formula & space group & case & theory & remark & result & observed \\
\hline
beta-sodium azide & - & +1% [112̄0] uniaxial strain & SevenNet-0 (machine-learned potential) & - & average volume per atom 15.3 Å³ per atom & - \\
ferric selenide (Fe₂Se₃) & Cc, no. 9 & - & r2SCAN, averaged at 300 K & - & avg. m_h* 1.25 mₑ & - \\
RbInH & R-3m & - & DFT-HSE06 & - & formation energy from the elements -0.19 eV/atom & - \\
magnesium telluromolybdate (MgMoTeO₆) & P2₁2₁2, no. 18 & - & DFT-PBE & - & density 4.44 g/cm³; energy relative to competing phases 15 meV per atom; atomization energy per atom 5.08 eV/atom & - \\
Cr2AsPS8 & - & sheet & DFT-PBE & doubtful: it includes the strain energy of another functional's geometry & formation energy from the elements -0.36 eV/atom & - \\
gold (Au) & Im3̄m, no. 229 & - & DFT-PBEsol & doubtful & N(E) within ~0.4 eV of E_F 0.276 states/eV per atom & - \\
defect chalcopyrite cadmium thioaluminate & I4̄, no. 82 & - & r2SCAN, at 300 K with vibrations & - & equilibrium volume at 300 K (r2SCAN + phonons) 22.93 Å³ per atom & volume 22.82 Å³/atom (diffraction) \\
tetragonal strontium titanium oxide & I4/mcm, no. 140 & - & rev-vdW-DF2 & - & density 5.10 g/cm³ & SrTiO3 (perovskite, Pm-3m): density 5.12 g/cm³ (from unit-cell volume) \\